Ba$_2$MgPt (R3m) | r2SCAN+rVV10 | E_above_hull: 72 meV atom⁻¹ | cohesive energy of the solid: 3.59 eV per atom | density: 5.25 g/cm^3 | formation energy per atom including spin-orbit coupling: -0.466 eV per atom
LiAl(PO4)F (P-1) | r²SCAN | ΔH$_f$: -2.97 eV per atom
Cs$_2$F$_6$KV (R$\bar{3}$m) | r2SCAN+U (remark: without LO-TO splitting) | highest-frequency Γ mode without LO–TO splitting: 522 1/cm
La$_2$N$_6$P$_2$Sr (P$\bar{1}$) | r²SCAN | E(VB) − E(VB−1): 0.39 eV
D022 niobium trialuminide, W$_\text{Al}$ center (site 2 of 2), substituted fraction x = 1/27 | r²SCAN | energy of substitution: 2.73 eV
Al$_2$H$_4$O$_9$Si$_2$ (Cc) | r2SCAN+rVV10 | band gap pressure coefficient: 68.3 meV/GPa | theoretical hydrostatic deformation potential of the gap (dE_g/dlnV): -3.23 eV | theoretical direct-gap volume deformation potential a$_V$: -2.52 eV | bulk modulus: 47.3 GPa; vs observed: Al2H4O9Si2 (P1): bulk modulus 66.39 GPa (powder, synchrotron X-ray diffraction in a diamond anvil cell to 3 GPa)
CaCsI$_6$Y (P$\bar{3}$1c) | r2SCAN+rVV10 | average Bader volume per Cs atom: 41.6 Å³ | average Bader volume per Ca atom: 14.6 Å³ | average Bader volume per Y atom: 16.0 Å³ | average Bader volume per I atom: 56.8 Å³
Be$_2$Co (P$\bar{6}$2m) | r²SCAN | density: 4.81 g/cm^3 | energy above the lowest-energy combination of other phases: 182 meV atom⁻¹ | cohesive energy of the solid: 4.15 eV per atom | N(E$_F$): 0.29 per eV per atom
BiK$_4$Se$_8$Y$_3$ (R$\bar{3}$m) | r2SCAN+rVV10 | ΔH$_f$: -1.78 eV per atom
Al4SiC4 (P63mc), B on Si's site, in the growth that favours it most | r2SCAN with HSE06 band edges (remark: further charges may be stable) | formation energy (E$_F$ = E$_g$/2): 2.54 eV
MnTaTe4 (P-3m1) | r2SCAN+rVV10 | μ_Mn: 3.56 μ_B | μ_Ta: 0.09 μ_B
DyH$_6$O$_6$P$_3$ (C2/m) | r2SCAN+rVV10 | m$_h$* (3° from a): 2.5 m_e | hole effective mass along the b axis: 5.1 m_e | hole eff. mass (3° from ab-plane normal): 16 m_e
TaS$_2$ (tantalum disulfide) (R$\bar{3}$m) | r2SCAN+rVV10 | absorption cross section per unit volume of a small sphere in water from 400 to 700 nm: 27 μm²/μm³ | absorption cross section per unit volume of a small sphere in water from 700 to 1350 nm: 7.3 μm²/μm³
CdCoDy$_4$ (F$\bar{4}$3m) | r²SCAN | D(E$_F$): 0.71 per eV per atom
Cl$_8$Co$_2$PbTl (R$\bar{3}$) | r2SCAN+U+rVV10 | DOS at E$_F$ with SOC: 0.33 per eV per atom
Pa$_2$ScTe$_6$Tl$_3$ (C2/m) | HSE | theoretical single-spin-channel band gap: 1.44 eV
AsAuSe (P2$_1$/m), 3 GPa | r²SCAN (remark: doubtful) | d$_{min}$(Se–first shell): 2.646 Å | longest Se–X distance (X = first-shell neighbor): 2.998 Å
Bi$_{0.875}$Gd$_{0.125}$VO$_4$ (I4$_1$/amd), chemically disordered alloy | r²SCAN | volume per atom: 14.2 Å³ per atom
BaBi$_2$Mn$_2$ (I4/mmm) | r2SCAN+rVV10 shifted to the HSE06 gap | theoretical E$_{onset}$ − E$_g$: 0.36 eV | direct-transition absorption onset at α = 10 × 10⁴ cm⁻¹: 1.44 eV | direct absorption coefficient at 589 nm: 29 per μm | ideal PCE at 0.5 μm absorber thickness (direct transitions only): 17.3 %
FeNi$_3$ (P6$_3$/mmc) | r2SCAN with spin-orbit coupling in second variation | orbital contribution μ$_L$ to the moment of the most magnetic atom in r²SCAN: 0.045 μ_B
Ba$_6$O$_5$Se (C2/m) | r²SCAN | ΔH$_f$: -2.60 eV per atom
CoIrRu$_4$Si$_2$ (P$\bar{4}$m2) | r²SCAN | density of states within about 0.2 eV of the Fermi energy: 0.827 states/eV per atom | spin polarization near E$_F$: 8.68 % | largest single-site spin moment (m$_{max}$): 1.889 μ_B
CuSn$_7$Ti$_{10}$ (P$\bar{3}$1m) | r²SCAN | DOS at E$_F$ with SOC: 0.67 per eV per atom
Fm$\bar{3}$m KH (100) on P6$_3$/mmc WSe$_2$ (0001) | r2SCAN+rVV10 | work of separation: 0.262 J m-2 | shortest interatomic distance across the interface: 3.48 Å | interface dipole Δ: -0.549 eV